| crystal | symmetry | case | method | result | experiment |
|---|---|---|---|---|---|
| rhombohedral gallium bismuth telluride GaBiTe$_{2}$ | R$\bar{3}$m | - | rSCAN | calculated E$_{g}$^dir 0.303 eV | - |
| rhombohedral cobalt aluminum chromium sulfide CoAl$_{2}$Cr$_{3}$S$_{8}$ | R3m | - | r2SCAN shifted to the HSE06 gap | n$_{∞}$ 3.00; electronic dielectric constant 9.02; refractive index n (λ = 589 nm) 3.20; optical birefringence (λ → ∞) 0.129; birefringence Δn at 589 nm 0.083; direct optical absorption onset E$_{onset}$ at 1 μm⁻¹ 1.44 eV | - |
| orthorhombic lanthanum molybdenum oxide La$_{3}$MoO$_{7}$ | Pmn2$_{1}$ | - | r2SCAN+U | O 2p orbital occupancy per atom 4.8; band center ε_2p − E$_{VBM}$ of occupied O states -3.27 eV | - |
| Ca3Al2N4 | C2/c | - | r²SCAN | static relative permittivity 17 | - |
| orthorhombic europium zirconium sulfide EuZrS$_{3}$ | Pnma | - | HSE06 | calculated E$_{g}$^dir 0.53 eV | optical gap = 1.09 eV (at an unstated temperature, by ultraviolet-visible-near-infrared spectroscopy) |
| trigonal thorium tin iodide ThSnI$_{6}$ | P$\bar{3}$1c | - | r2SCAN+rVV10 | Th RMS displacement per axis at 298 K 0.133 Å; Sn RMS displacement per axis at 298 K 0.162 Å; I RMS displacement per axis at 298 K 0.178 Å | - |
| rhombohedral Hf$_{2}$GeAs | R$\bar{3}$m | - | r²SCAN | abs. cross section per particle volume (small sphere in water, 400–700 nm) 11 μm²/μm³; abs. cross section per particle volume (small sphere in water, 700–1350 nm) 9.9 μm²/μm³ | - |
| orthorhombic Mg$_{5}$Se$_{4}$S | Immm | $\mathrm{Se_{i}}$, under the most favorable growth conditions for the defect | r2SCAN with HSE06 band edges | defect formation energy ΔH$_{D}$,q (q = +2, E$_{F}$ = E$_{V}$) 1.95 eV; defect formation energy ΔH$_{D}$,q (q = -1, E$_{F}$ = E$_{V}$) 5.82 eV | - |